Calculations on SO₃ (P2₁/c) (+2% biaxial strain parallel to (010)) with GW (G0W0@HSE06) yield a computed band gap of 9.74 eV. Calculations on ZnSc5S8 (F-43m) with r2SCAN yield a field gradient Vzz (Zn) of 0.00 ×10²¹ V/m². Calculations on ordered Cd₀.₈Mg₀.₂Se (I4̄) with r2SCAN yield a computed band gap of 1.46 eV. Calculations on LiDyO₂ (Pnma) with r2SCAN yield an electron effective mass of 1.00 electron masses. Calculations on Ti₄AlN₂ (Cmcm) with phonons alone in r²SCAN, at 300 K yield a mean free path of electrons at 300 K in r2SCAN, with any correction for spin-orbit coupling of 4.9 nm and a phonon-limited resistivity at 300 K of 38.80 μΩ cm. With r2SCAN, we obtain for LaBS3 (Pna21) a r2SCAN gap without the coupling of 2.78 eV. When it is measured, the band gap is 3.18 eV. With r²SCAN+rVV10, we obtain for AgSnTeSe (R3̄m) an elastic constant (C11) of 69.5 GPa, an elastic constant (C12) of 39.3 GPa, an elastic constant (C13) of 22.1 GPa, an elastic constant (C33) of 53.9 GPa, an elastic constant (C44) of 13.2 GPa and an elastic constant (C14) of -1.9 GPa. With r²SCAN with HSE06 band edges, we obtain for O-site Cl (Cl_O) in kyanite (Al₂SiO₅) (Wyckoff position 2i (0.32, 0.12, 0.32), at the chemical potential limit that most favours the defect) (remark: further charges may be stable) a formation energy with Fermi level at valence band top (charge +1) of -1.05 eV and a formation energy with Fermi level at valence band top (charge -1) of 12.89 eV. With r²SCAN+rVV10, we obtain for P21/m HfTe3(001) on Ia-3 Sc2O3(110) (remark: this method failed a lab check: work of separation) a work of separation of 0.440 J/m². Calculations on an O vacancy defect (Vac_O) in high-temperature BaSiO₃ (4a (0.24, 0.08, 0.9)) with HSE06 (remark: further charges may be stable) yield a zero phonon line (hole capture at charge -1) of 6.17 eV, a relaxation energy (hole capture at charge -1) of 0.97 eV, a mean phonon energy (hole capture at charge -1) of 55 meV, a classical barrier to nonradiative capture (hole capture at charge -1) of 6.95 eV, an emission peak if radiative (hole capture at charge -1) of 5.20 eV and an emission width at 300 K (hole capture at charge -1) of 0.61 eV. Calculations on La₅AuGa₄Al₁₅ (I4mm) with r2SCAN yield a volume of 20.7 Å³ per atom. Calculations on WN (101̄0) on top of SnF₄ (001) with r²SCAN+rVV10 with HSE06 band edges (remark: this method failed a lab check: a barrier's change between two metals on one substrate) yield an electron barrier of 0.08 eV and a hole barrier of 5.47 eV. Calculations on LiH2C5O4 (P-1) with r2SCAN yield a field gradient Vzz (Li) of 0.033 ×10²¹ V/m², a field gradient's asymmetry (Li) of 0.77, a quadrupole coupling size (Li) of 0.032 MHz and a highest NQR line (Li) of 0.018 MHz. Calculations on Er on the Pd site in O3PdSe (#11) with r²SCAN+rVV10 with HSE06 band edges (remark: further charges may be stable; 4f levels left out) yield a transition level above valence band (+1/0) of 1.70 eV and a transition level below conduction band (+1/0) of 1.15 eV. Calculations on BaLa3Te4 (Cmmm) with r²SCAN+rVV10 yield a mean Bader charge (Ba) of 1.26 e, a mean Bader charge (La) of 1.54 e and a mean Bader charge (Te) of -1.47 e. With r²SCAN+rVV10 with HSE06 band edges, we obtain for rhombohedral Al₂O₃ (011̄2) with a SrSb₂O₆ (101̄1) overlayer a valence offset (film less substrate) of -0.292 eV and a conduction offset (film less substrate) of -3.63 eV. With r2SCAN, we obtain for K₂NpHfS₄ (P2/m) a volume of 24.6 Å³ per atom. With HSE06, we obtain for Cu₂Mn₃Sn(PO₄)₆ (P1) a computed least direct gap of 2.22 eV and a computed band gap with spin-orbit coupling of 1.77 eV. Calculations on NbSn (I4/mmm) with rVV10 yield a volume of 23.6 Å³ per atom. Calculations on antisite Hg on the Cd sublattice (Hg_Cd) in ordered Hg₀.₂₅Cd₀.₇₅Te (P4̄m2) (2f site at (0.5, 0.5, 0.25), at the chemical potential limit giving the lowest defect formation energy) with r²SCAN+rVV10 with HSE06 band edges yield a formation energy with Fermi level in mid gap of 0.02 eV. With r2SCAN, we obtain for Pr₂Cd₅ (Ibam) a ratio of the second-greatest to the greatest of the three principal plasma energies of 0.83, a share of sunlight that a flat surface absorbs of 43 %, a transmittance of daylight through a film 10 nm thick of 22 %, a plasmonic quality −ε1/ε2 at 633 nm of 0.00, a reflectance at 633 nm of 49 % and a contrast of the reflectance between polarisations at 633 nm of 6 points. Calculations on a neutral vanadium vacancy defect (Va_V) in MgV₂Ru₃ (P4/mmm) with r2SCAN yield a change of the net moment by a vacancy of 0.00 μB. With r2SCAN, we obtain for ZrTa2B6 (P6/mmm) a states at Fermi level with spin-orbit coupling of 0.24 per eV per atom and a cohesive energy with spin-orbit coupling of 7.23 eV/atom. With r2SCAN, we obtain for CuRhAsO₆ (P3̄1c) (calculated at 600 K) a frequency below which heat is carried in 100 nm grains (50%) of 97 cm-1 and a frequency below which heat is carried in 100 nm grains (90%) of 277 cm-1. With r²SCAN+rVV10 shifted to the HSE06 gap, we obtain for AlPS₄ (P4̄2c) a refractive index at long wavelengths of 2.12, an electronic permittivity of 4.48, a refractive index at 589 nm of 2.18, a birefringence at long wavelengths of 0.056, a birefringence at 589 nm of 0.056 and a Abbe number of 24. Calculations on LuNi (Pnma) with PBEsol yield a volume of 17.9 Å³ per atom. Calculations on Pd₃In (Immm) with AM05 yield a computed band gap of 0.00 eV. With r²SCAN+U+rVV10, we obtain for CsTlMoCl₆ (P312) a hole mass (in the ab plane) of 1.5 m_e. Calculations on CoSiSO₂ (Pmc2₁) (pressurized to 4 GPa) with rVV10 yield a lowest optical phonon at the zone centre (negative if imaginary) of 120.0 cm⁻¹. Calculations on Y3ONTe2 (Pnma) (at 600 K) with r2SCAN yield a frequency below which heat is carried (50%) of 48 cm-1 and a frequency below which heat is carried (90%) of 173 cm-1. With GFN1-xTB (tight binding), we obtain for ordered Sn₀.₆Si₀.₃Ge₀.₁ (R3m) (uniaxial strain ε = +1% along [112̄0]) a lowest optical phonon at the zone centre (negative if imaginary) of 18.55 cm⁻¹. Calculations on Ba₂BiSbO₆ (R3̄) with r2SCAN (remark: without LO-TO splitting) yield a highest zone-center phonon of 685 cm⁻¹.